Calculated properties

| formula | space group | system | method | result | observed |
|---|---|---|---|---|---|
| Li2AgCl3 (lithium silver chloride) | P-3m1 | - | PBEsol, quasi-harmonic to first order, at constant pressure, with the electrons' part, if any | isobaric heat capacity C_p at 300 K (PBEsol) 153.0 J/(mol K) | - |
| AgAl3S5 (silver aluminum sulfide) | P1 | - | PBEsol, harmonic, at constant volume | constant-volume heat capacity at 298 K (PBEsol, harmonic approximation) 192.6 J/(mol K) | - |
| Heusler VFe2Ga | - | - | PBEsol | lowest zone-centre optic mode frequency (negative when imaginary) 217.2 cm-1; isotropically averaged linear thermal expansion coefficient (TEC) at 300 K 8.155 10⁻⁶/K; mean Gruneisen parameter ⟨γ⟩ (300 K) 1.829; constant-pressure heat capacity at 300 K 91.08 J/(mol K); entropy at 298.15 K 96.76 J/(mol K) | - |
| B2 LiPd | - | - | r2SCAN, harmonic | upper bound over lower bound of the lowest forbidden phonon frequency range (DFT-r2SCAN, 1 if there is none) 2.63; zero-point energy (r2SCAN) 45.2 meV atom⁻¹; phonon entropy at 298 K calculated with r2SCAN 58.0 J/(mol K) | - |
| Pb4SeS3 | Pm-3m | - | PBEsol | isotropically averaged linear thermal expansion coefficient (TEC) at 300 K 23.08 10⁻⁶/K; mean Gruneisen parameter ⟨γ⟩ (300 K) 2.618; constant-pressure heat capacity at 300 K 204.96 J/(mol K); entropy at 298.15 K 375.76 J/(mol K) | - |
| Ca-Mg-Bi compound CaMg2Bi2 | P-3m1 | at 1 GPa | PET-OMAD-S (machine-learned potential) | entropy at 298.15 K 197.85 J/(mol K) | - |
| thortveitite (Sc2Si2O7) | C2/m | - | PBEsol | isotropically averaged linear thermal expansion coefficient (TEC) at 300 K 1.958 10⁻⁶/K; mean Gruneisen parameter ⟨γ⟩ (300 K) 0.398; constant-pressure heat capacity at 300 K 185.0 J/(mol K); entropy at 298.15 K 165.1 J/(mol K) | linear thermal expansion coefficient = 5.4 10⁻⁶/K (polycrystal, 295 to 1523 K, dilatometry up to 1250 °C) |
| Li2FeSiO4 | P2_1 | - | a learned potential, harmonic, at constant volume, on a structure that the potential relaxed and DFT didn't | harmonic vibrational heat capacity at T = 298 K using a machine-learning force field (MLFF) 136.8 J/(mol K) | - |
| Sr2SF2 | P-3m1 | temperature: 300 | self-consistent phonons (a learned potential corrected by r2SCAN, on DFT's structure as the potential relaxed it when warm) | SCPH phonon entropy S_ph(300 K) from an ML potential with an r²SCAN correction 151.5 J/(mol K); dynamical stabilization temperature (SCPH, r2SCAN-corrected potential) 0.0 K | - |
| NbV2B6 | R-3m | - | PET-OMAD-S (machine-learned potential) | isotropically averaged linear thermal expansion coefficient (TEC) at 300 K 5.736 10⁻⁶/K; mean Gruneisen parameter ⟨γ⟩ (300 K) 1.349; constant-pressure heat capacity at 300 K 142.38 J/(mol K); entropy at 298.15 K 109.26 J/(mol K) | - |
| FrAlSiO4 | F-43m | temperature: 300 | self-consistent phonons (a learned potential corrected by r2SCAN, on DFT's structure as the potential relaxed it when warm) | vibrational contribution to the free energy at 300 K by SCPH with an interatomic potential corrected to the r2SCAN level 52.0 meV atom⁻¹; SCPH phonon entropy S_ph(300 K) from an ML potential with an r²SCAN correction 137.2 J/(mol K); dynamical stabilization temperature (SCPH, r2SCAN-corrected potential) 0.0 K | - |
| Hf2BN | R3m | - | PBEsol, quasi-harmonic to first order, at constant pressure | isobaric heat capacity C_p at 300 K (PBEsol) 77.6 J/(mol K) | - |
| monoclinic LaTaO4 | - | - | r2SCAN, harmonic, at constant volume | molar heat capacity at constant volume at 298 K (harmonic, r²SCAN) 117.6 J/(mol K) | - |
| Nb2BN | Cmcm | - | PBEsol, quasi-harmonic to first order, at constant pressure | isobaric heat capacity C_p at 300 K (PBEsol) 76.0 J/(mol K) | - |
| Tl-Pb compound Tl3Pb | Pm-3m | - | PBEsol, quasi-harmonic to first order, at constant pressure | isobaric heat capacity C_p at 300 K (PBEsol) 106.4 J/(mol K) | - |
| NaLuMnSc2F12 | P1 | - | PET-OMat, harmonic (on a structure that the potential relaxed and DFT didn't) | ω_upper/ω_lower of the lowest phonon gap (MLIP, 1 if none) 1; zero-point energy from a machine-learned potential 49.1 meV atom⁻¹; vibrational entropy at 298 K from a machine-learning potential 410 J/(mol K); harmonic vibrational heat capacity at T = 298 K using a machine-learning force field (MLFF) 364 J/(mol K) | - |
| Cd2ZnSe3 (cadmium zinc selenide) | I-4m2 | - | PET-OMAD-S (machine-learned potential) | lowest zone-centre optic mode frequency (negative when imaginary) 41.49 cm-1; isotropically averaged linear thermal expansion coefficient (TEC) at 300 K 6.026 10⁻⁶/K; mean Gruneisen parameter ⟨γ⟩ (300 K) 0.645; constant-pressure heat capacity at 300 K 144.24 J/(mol K); entropy at 298.15 K 245.64 J/(mol K) | - |
| SrCu4P3 | P4/mmm | - | a learned potential, harmonic, on a structure that the potential relaxed and DFT didn't | ω_upper/ω_lower of the lowest phonon gap (MLIP, 1 if none) 1.12; zero-point energy from a machine-learned potential 33.6 meV atom⁻¹; vibrational entropy at 298 K from a machine-learning potential 262.4 J/(mol K) | - |
| K2Se3 | P21212 | - | a learned potential, harmonic, on a structure that the potential relaxed and DFT didn't | ω_upper/ω_lower of the lowest phonon gap (MLIP, 1 if none) 1.43; zero-point energy from a machine-learned potential 21.9 meV atom⁻¹; vibrational entropy at 298 K from a machine-learning potential 214.0 J/(mol K) | - |
| Lu-Ti-Ru compound LuTiRu2 | Fm-3m | - | PET-OMAD-S (machine-learned potential) | isotropically averaged linear thermal expansion coefficient (TEC) at 300 K 9.230 10⁻⁶/K; mean Gruneisen parameter ⟨γ⟩ (300 K) 1.866; constant-pressure heat capacity at 300 K 96.28 J/(mol K); entropy at 298.15 K 135.76 J/(mol K) | - |
| Ti-Ru-Rh-Al compound TiRuRhAl | P4mm | - | PBEsol | entropy at 298.15 K 102.20 J/(mol K) | - |
| half-Heusler ZrPtSn | - | - | r2SCAN, harmonic, at constant volume | molar heat capacity at constant volume at 298 K (harmonic, r²SCAN) 71.4 J/(mol K) | - |
| PdH | P3m1 | element: H | a learned potential, harmonic, on a structure that the potential relaxed and DFT didn't | ω_upper/ω_lower of the lowest phonon gap (MLIP, 1 if none) 1.34; zero-point energy from a machine-learned potential 79.9 meV atom⁻¹; vibrational entropy at 298 K from a machine-learning potential 45.6 J/(mol K); MLIP-predicted mean hydrogen phonon frequency 730 cm-1; one-dimensional root-mean-square displacement of hydrogen at 298 K (MLIP) 0.219 angstrom | - |
| Zr2TaC2N | P-3m1 | - | PBEsol | lowest zone-centre optic mode frequency (negative when imaginary) 134.4 cm-1; isotropically averaged linear thermal expansion coefficient (TEC) at 300 K 5.438 10⁻⁶/K; linear thermal expansion coefficient perpendicular to the c axis at 300 K 4.882 10⁻⁶/K; linear expansion coefficient α_∥c at 300 K 6.551 10⁻⁶/K; mean Gruneisen parameter ⟨γ⟩ (300 K) 1.710; constant-pressure heat capacity at 300 K 114.96 J/(mol K) | - |
| rock salt HfN | Fm-3m | - | PBEsol | isotropically averaged linear thermal expansion coefficient (TEC) at 300 K 6.110 10⁻⁶/K; mean Gruneisen parameter ⟨γ⟩ (300 K) 1.844; constant-pressure heat capacity at 300 K 40.12 J/(mol K); entropy at 298.15 K 44.28 J/(mol K) | linear thermal expansion coefficient = 6.9 10⁻⁶/K (fcc), heat capacity = 40.4 J/(mol K), standard entropy = 45.66 J/(mol K) (298 K) |
| Zr-Cu compound Zr2Cu | I4/mcm | - | a learned potential, harmonic, on a structure that the potential relaxed and DFT didn't | ω_upper/ω_lower of the lowest phonon gap (MLIP, 1 if none) 1; zero-point energy from a machine-learned potential 25.9 meV atom⁻¹; vibrational entropy at 298 K from a machine-learning potential 111.6 J/(mol K) | - |
| CaPdZn | P-62m | - | PET-OMAD, quasi-harmonic to first order, at constant pressure (on a structure that the potential relaxed and DFT didn't) | constant-pressure heat capacity at 300 K from a machine-learning potential 74.1 J/(mol K) | - |
| Ti2AlN MAX phase | - | - | PBEsol, quasi-harmonic to first order, at constant pressure | isobaric heat capacity C_p at 300 K (PBEsol) 80.4 J/(mol K) | - |
| Pt-Cu-Zn compound Pt2Cu2Zn | I4/mmm | - | a learned potential, harmonic, on a structure that the potential relaxed and DFT didn't | ω_upper/ω_lower of the lowest phonon gap (MLIP, 1 if none) 1; zero-point energy from a machine-learned potential 28.5 meV atom⁻¹; vibrational entropy at 298 K from a machine-learning potential 178.0 J/(mol K) | - |
| Ba2DyTaO6 (barium dysprosium tantalum oxide) | I4/m | - | PBEsol, quasi-harmonic to first order, at constant pressure | isobaric heat capacity C_p at 300 K (PBEsol) 213 J/(mol K) | - |
| La-Pt-Au compound La4Pt2Au | Fdd2 | - | r2SCAN, harmonic, at constant volume | molar heat capacity at constant volume at 298 K (harmonic, r²SCAN) 172.2 J/(mol K) | - |
| Pr-Pd-Zn compound PrPdZn4 | P-6m2 | - | PBEsol, quasi-harmonic to first order, at constant pressure, with the electrons' part, if any | isobaric heat capacity C_p at 300 K (PBEsol) 151.2 J/(mol K) | - |